First-principles data

crystal  symmetry  system  theory  remark  result  experiment
roquesite (copper indium sulfide)  -  ε_biax = -2% in the (100) plane  r2SCAN  -  strain energy 4.087 meV atom⁻¹; mean biaxial stress (tension positive) -1.560 GPa  -
penroseite (nickel diselenide)  -  -  r2SCAN  -  formation enthalpy -0.33 eV per atom  formation enthalpy -108.9 kJ/mol (298 K, quoted from Gmelin's Handbook of Inorganic Chemistry)
TaPt3  P21/m  -  r2SCAN  -  cell volume per atom 15.6 Å³ per atom  volume 15.35 Å³/atom (diffraction)
Ca₂O₈Ti₃  C2/m  Li on the Ca site (Li_Ca)  r²SCAN with HSE06 band edges  -  no. of unpaired e⁻ (charge +2) 1; no. of unpaired e⁻ (charge +1) 0.00; no. of unpaired e⁻ (charge -1) 0.00  -
CaGa₂Pt₅  Immm  -  r2SCAN  -  cell volume per atom 17.3 Å³ per atom  -
NO₄RuW  C2/m  -  r²SCAN+rVV10  -  mass per unit volume 7.23 g/cm^3; energy above the convex hull of competing phases 85 meV atom⁻¹; crystal binding energy relative to isolated atoms 5.99 eV per atom  -
GeMg₄O₈Si  F4̄3m  -  r2SCAN  -  magnetic moment per atom 0.00 Bohr magnetons per atom  -
AgGdMg  P6̄2m  -  r2SCAN  -  shortest Mg–Ag bond length 2.83 Å; shortest Gd–Ag bond length 3.14 Å  -
Ga₄MgO₇  C2/c  Mg-on-Ga antisite (Mg_Ga), at (0.12, 0.44, 0.71), Wyckoff 8f, defect E_form minimized over allowed chemical potentials  r²SCAN with HSE06 band edges  -  ΔE_f(q = +1) with the Fermi energy at the VBM 1.83 eV; ΔE_f(q = 0) with the Fermi energy at the VBM 1.88 eV; ΔE_f(q = -1) with the Fermi energy at the VBM 3.58 eV  -
Lu2SSe2  Immm  -  r2SCAN  -  S-wave velocity of the polycrystalline material 2.263 km s⁻¹; Debye temperature Θ_D from the average sound velocity 251.8 K  -
Zn2Br3Cl  Pmm2  -  r²SCAN+rVV10  -  density of states effective mass of holes 5.3 m₀; valence-band effective DOS at room temperature 3e+20 per cm³; valence-band separation E_v1 − E_v2 0.03 eV  -
SrTeWO6  P3  on the lattice of BaTeWO6  PBEsol  doubtful: two programs disagree under PBEsol  hole effective mass m_h* harmonically averaged over directions 2.999 m₀  -
Cr₂O₁₃V₄  P2₁/c  -  r²SCAN+U  -  avg. Bader vol. (Cr) 7.6 Å3; avg. Bader vol. (V) 7.7 Å3; avg. Bader vol. (O) 16.2 Å3  -
Zn₂NF (zinc nitride fluoride)  Pna2₁  -  r2SCAN  without LO-TO splitting  ω_max(Γ) 772 cm-1  -
Sc2CoSi2  C2/m  -  r2SCAN  -  magnetic moment per atom 0.02 Bohr magnetons per atom  -
CoPt₃(221) surface  Pm3̄m  -  r2SCAN  -  specific surface energy 1.97 J/m²  -
FeB-type TiSi  Pnma  -  r2SCAN  -  bulk resistivity at room temperature 20.7 μΩ·cm  resistivity 63 μΩ cm (orthorhombic)
Bi₂O₁₁Sr₆  P1  -  r2SCAN  -  powder SHG coefficient 2.38 pm/V; largest nonlinear optical coefficient d with fundamental and second harmonic polarised in the same direction 5.00 pm/V; Miller's delta 0.103 pm/V  -
LiO₂Ta  P6₃/mmc  interstitial H atom (Hᵢ)  r²SCAN with HSE06 band edges  further charges may be stable  (-/+) CTL above the VBM 1.75 eV; (-/+) CTL below the CBM 0.94 eV  -
LiTl2AlCl6  Fm-3m  -  SevenNet-0 (machine-learned potential)  -  lowest zone-center optical phonon frequency (negative if imaginary) 14.50 cm-1  -
C₆H₁₇AsN₂O₅  P1̄  -  HSE06  -  calculated bandgap energy 5.59 eV  -
CaAlAtO6  P-31c  -  r2SCAN  -  magnitude of e²qQ/h at the O site 8.53 MHz; max. NQR freq. (O) 2.51 MHz  -
Cd₄Mg₂NaTe₈Y  P3̄m1  -  r²SCAN+rVV10  -  mass per unit volume 5.03 g/cm^3; energy above the convex hull of competing phases 23 meV atom⁻¹; crystal binding energy relative to isolated atoms 3.04 eV per atom  -
Lu₂O₅Ti  C2/c  conduction electrons  r²SCAN + spin-orbit coupling  -  peak relaxation-time-normalized power factor at room temperature 12 ×10¹⁰ W/(m K² s); peak relaxation-time-normalized power factor at 600 K 19 ×10¹⁰ W/(m K² s); peak relaxation-time-normalized power factor at 900 K 21 ×10¹⁰ W/(m K² s)  -